DFT results

tetragonal AgCNH₂S₂ [I-42d, #122] by DFT (r2SCAN) => electronic permittivity 5.03, ionic permittivity 3.64, refractive index 2.24, birefringence 0.126, reflectance below the gap 0.147, electronic polarisability 13.4 Å³ per formula unit
LaAg2O4 [C2/c] by r2SCAN and HSE06 => electronic permittivity 6.88, ionic permittivity 8.26, refractive index 2.62, birefringence 0.428, reflectance below the gap 0.201, electronic polarisability 15.3 Å³ per formula unit
tetragonal Ca₂ZrF₈ [I-42m, #121] by hybrid DFT (HSE06) => electronic permittivity 2.19, refractive index 1.48, birefringence 0.010, reflectance below the gap 0.037, electronic polarisability 10.3 Å³ per formula unit
trigonal CdZnTe₂ [P3m1, #156] by r2SCAN and r2SCAN+rVV10 => electronic permittivity 7.53, ionic permittivity 2.70, refractive index 2.74, birefringence 0.045, reflectance below the gap 0.217, electronic polarisability 20.5 Å³ per formula unit
tetragonal HgBeS₂ [I-42d, #122] by DFT (r2SCAN) => electronic permittivity 6.67, ionic permittivity 8.22, refractive index 2.58, birefringence 0.151, reflectance below the gap 0.195, electronic polarisability 12.0 Å³ per formula unit
orthorhombic BaLaCuTe₃ [Pnma, #62] by r2SCAN and r2SCAN+rVV10 => electronic permittivity 7.75, ionic permittivity 6.73, refractive index 2.78, birefringence 0.174, reflectance below the gap 0.222, electronic polarisability 32.9 Å³ per formula unit
monoclinic LiY₃Si₂O₈F₂ [C2/c, #15] by DFT (r2SCAN) => electronic permittivity 3.10, ionic permittivity 9.22, refractive index 1.76, birefringence 0.037, reflectance below the gap 0.076, electronic polarisability 18.5 Å³ per formula unit
TmVO3 [Pnma] by hybrid DFT (HSE06) => electronic permittivity 4.64, refractive index 2.15, birefringence 0.067, reflectance below the gap 0.134, electronic polarisability 7.12 Å³ per formula unit
orthorhombic CdSb [Pbca, #61], geometry optimized at the r²SCAN-D4 level by DFT (r2SCAN) => electronic permittivity 20.4
rhombohedral Mg₃Ni₅O₈ [R-3m, #166] by hybrid DFT (HSE06) => electronic permittivity 4.11, refractive index 2.03, birefringence 0.015, reflectance below the gap 0.115, electronic polarisability 17.9 Å³ per formula unit
ABW-type LiZnPO₄·H₂O by hybrid DFT (HSE06) => electronic permittivity 2.38, refractive index 1.54, birefringence 0.025, reflectance below the gap 0.046, electronic polarisability 8.04 Å³ per formula unit
spinel ZnGa₂O₄ by DFT (r2SCAN) => electronic permittivity 3.85, ionic permittivity 6.70, refractive index 1.96, birefringence 0.000, reflectance below the gap 0.105, electronic polarisability 8.39 Å³ per formula unit [experiment: electronic permittivity = 3.78 (single crystal, infrared ellipsometry), refractive index = 2.074 (spinel, single crystal, at 300 nm, ellipsometry)]
rhombohedral Ba₂AgO₂F [R-3m, #166] by DFT (r2SCAN) => electronic permittivity 3.47, ionic permittivity 7.20, refractive index 1.86, birefringence 0.085, reflectance below the gap 0.091, electronic polarisability 14.6 Å³ per formula unit
monoclinic ZnSiP [C2/m, #12] by hybrid DFT (HSE06) => electronic permittivity 10.4, refractive index 3.22, birefringence 0.243, reflectance below the gap 0.277, electronic polarisability 10.4 Å³ per formula unit
triclinic C₄H₁₄N₂O₁₀Te₂V₂ [P-1, #2] by hybrid DFT (HSE06) => electronic permittivity 3.33, refractive index 1.83, birefringence 0.209, reflectance below the gap 0.085, electronic polarisability 34.3 Å³ per formula unit
cotunnite HfO2 [Pnma] by hybrid DFT (HSE06) => electronic permittivity 4.95, refractive index 2.22, birefringence 0.023, reflectance below the gap 0.144, electronic polarisability 4.03 Å³ per formula unit [experiment: HfO2 (phase not stated): electronic permittivity = 4 (refractive index squared), refractive index = 2.08 (at 480 nm)]
monoclinic CaSnP₄O₁₂ [C2/c, #15] by DFT (r2SCAN) (remark: has imaginary modes) => electronic permittivity 2.67, refractive index 1.63, birefringence 0.038, reflectance below the gap 0.058, electronic polarisability 23.1 Å³ per formula unit, highest polar longitudinal frequency 1336 cm-1
monoclinic Zn₂NiTa₂O₈ [C2/c, #15] by r2SCAN+U and HSE06 => electronic permittivity 4.28, ionic permittivity 12.1, refractive index 2.07, birefringence 0.065, reflectance below the gap 0.121, electronic polarisability 18.0 Å³ per formula unit
CdAl4O7 [C2/c] by DFT (r2SCAN) => electronic permittivity 2.86, ionic permittivity 6.63, refractive index 1.69, birefringence 0.041, reflectance below the gap 0.066, electronic polarisability 13.4 Å³ per formula unit
monoclinic ZrSe₂S [P2₁/m, #11] by r2SCAN and r2SCAN+rVV10 => electronic permittivity 9.06, ionic permittivity 3.95, refractive index 3.01, birefringence 0.903, reflectance below the gap 0.251, electronic polarisability 15.8 Å³ per formula unit
tetragonal Ru₂Si₃ [P-4c2, #116] by hybrid DFT (HSE06) => electronic permittivity 17.9, refractive index 4.23, birefringence 0.290, reflectance below the gap 0.381, electronic polarisability 13.9 Å³ per formula unit
rhombohedral Fe₂SiO₄ [R-3, #148] by hybrid DFT (HSE06) => electronic permittivity 3.86, refractive index 1.97, birefringence 0.025, reflectance below the gap 0.106, electronic polarisability 8.18 Å³ per formula unit [experiment: Fe2SiO4 (Pnma): electronic permittivity = 3.55 (along c, 295 K, oscillator fit to polarized infrared reflectance); Fe2SiO4 (fayalite, Pnma): refractive index = 1.88 (at 589 nm, mean of principal indices), size of the birefringence = 0.051 (at 589 nm)]
perovskite CrPuO₃ by r2SCAN+U and HSE06 => electronic permittivity 5.39, ionic permittivity 16.0, refractive index 2.32, birefringence 0.052, reflectance below the gap 0.158, electronic polarisability 8.13 Å³ per formula unit
Bi2Pt2O7 [Fd-3m] by DFT (r2SCAN) (remark: has imaginary modes) => electronic permittivity 8.57, ionic permittivity 25.7, refractive index 2.93, birefringence 0.000, reflectance below the gap 0.241, electronic polarisability 24.2 Å³ per formula unit
wolframite NiWO₄ by hybrid DFT (HSE06) => electronic permittivity 4.94, refractive index 2.22, birefringence 0.128, reflectance below the gap 0.144, electronic polarisability 8.72 Å³ per formula unit
orthorhombic Y₃ScO₆ [Cmc2₁, #36] by hybrid DFT (HSE06) => electronic permittivity 3.81, refractive index 1.95, birefringence 0.048, reflectance below the gap 0.104, electronic polarisability 15.6 Å³ per formula unit
BaTi2O5 [Cmcm] by DFT (r2SCAN) => electronic permittivity 5.47, lowest optical vibration at Γ -94 cm⁻¹, highest vibration at Γ, with the longitudinal shift 756 cm⁻¹
MgSc2O4 [Fd-3m] by DFT (r2SCAN) => electronic permittivity 3.71, lowest optical vibration at Γ 132 cm⁻¹, highest vibration at Γ, with the longitudinal shift 702 cm⁻¹
rhombohedral AuScO₂ [R-3m, #166] by hybrid DFT (HSE06) => electronic permittivity 5.91, refractive index 2.43, birefringence 0.260, reflectance below the gap 0.174, electronic polarisability 8.18 Å³ per formula unit
rhombohedral Ca₃V₂O₈ [R-3m, #166] by DFT (r2SCAN) (remark: has imaginary modes) => electronic permittivity 3.75, refractive index 1.94, birefringence 0.010, reflectance below the gap 0.102, electronic polarisability 18.9 Å³ per formula unit, highest polar longitudinal frequency 1012 cm-1 [experiment: Ca3V2O8 (R3c): refractive index = 1.89 (single crystal, about 2% Nd)]
monoclinic P₂Se₂O₉ [Cc, #9] by DFT (r2SCAN) => electronic permittivity 3.97, ionic permittivity 27.3, refractive index 1.99, birefringence 0.161, reflectance below the gap 0.110, electronic polarisability 18.4 Å³ per formula unit
NaMo2(PO4)3 [C2] by r2SCAN+U and HSE06 => electronic permittivity 3.30, ionic permittivity 5.27, refractive index 1.82, birefringence 0.059, reflectance below the gap 0.084, electronic polarisability 25.0 Å³ per formula unit